DFT (r2SCAN) run on cubic Zn6PtCa12 (Im-3) finished: volume = 28.8 Å³ per atom
DFT (r2SCAN) run on hexagonal YN (P6_3/mmc) finished: volume = 17.1 Å³ per atom; vs observed: YN (Fm-3m): volume = 14.65 Å³/atom (diffraction)
DFT-PBEsol run on tetragonal SnIn2ZnAs4 (I-42m) finished: volume = 26.6 Å³ per atom
DFT (r2SCAN) run on Co3CuN (Pm-3m) finished: volume = 10.3 Å³ per atom
DFT (r2SCAN) run on orthorhombic SnIn14Sb (Amm2) finished: volume = 27.0 Å³ per atom
DFT (r2SCAN) run on monoclinic CsC4O2N2H3S (C2/m) finished: volume = 14.1 Å³ per atom; vs observed: volume = 13.75 Å³/atom (300 K, diffraction)
DFT (r2SCAN) run on monoclinic AuPd6Sr2Ge (C2/m) finished: volume = 21.0 Å³ per atom
PET-OMAD-S (machine-learned potential) run on tetragonal AgCuRu2Mg4 (P4/mmm), 1 + 1 superlattice finished: volume = 15.2 Å³ per atom
SOGGA run on scheelite NbLaO4, -3% uniaxial strain along [001] finished: volume = 13.4 Å³ per atom; vs observed: unstrained NbLaO4 (C2/c): volume = 13.85 Å³/atom (diffraction)
DFT (r2SCAN) run on Sc2PtSn (P21/m) finished: volume = 20.8 Å³ per atom
r2SCAN+rVV10 run on rhombohedral Ag8CaTe6 (R-3) finished: volume = 25.3 Å³ per atom
DFT (r2SCAN) run on orthorhombic WTaHf (Imma) finished: volume = 18.9 Å³ per atom